DFT results

r2SCAN+U gives Co3AsO8 (#12) a ΔE_f of -1.04 eV atom⁻¹. r2SCAN+rVV10 predicts that Li2AgBiI6 (#146) has a ΔE_f of -0.78 eV atom⁻¹. MACE-MPA-0 (machine-learned potential) predicts that VMnNi2 (#139) has a ΔE_f of -0.18 eV atom⁻¹. HSE gives PtGe (#198) a ΔE_f of -0.38 eV atom⁻¹. When PtGe (Pnma) is measured, the formation enthalpy is -91 kJ/mol (by direct synthesis calorimetry).